First-principles data

Calculations on CoIn2Sn [Cmcm] with DFT-r2SCAN yield an atomic volume of 22 Å³/atom.

With MACE-MPA-0 (machine-learned potential), we obtain for Mg3HfTi2Pd6 [Cmmm] an atomic volume of 17 Å³/atom.

Calculations on LiMgCdAlTe4 [I-4] with r2SCAN+rVV10 yield an atomic volume of 32 Å³/atom.

Calculations on niobium diarsenide [C2/m] (+1.5% (100) biaxial strain) with DFT-PBEsol yield an atomic volume of 18 Å³/atom. Experiment gives unstrained NbAs2 (C2/m) a volume of 18.01 Å³/atom (295 K, diffraction).

Calculations on MnPd4In3 [P4/mmm] with DFT-r2SCAN yield an atomic volume of 17 Å³/atom.

With rSCAN, we obtain for TiNb2Mo [F-43m] an atomic volume of 17 Å³/atom.

With DFT-r2SCAN, we obtain for NbV4N2 [C2/m] an atomic volume of 12 Å³/atom.

Calculations on CdHg2Zn2Se5 [R3m] with DFT-PBEsol yield an atomic volume of 26 Å³/atom.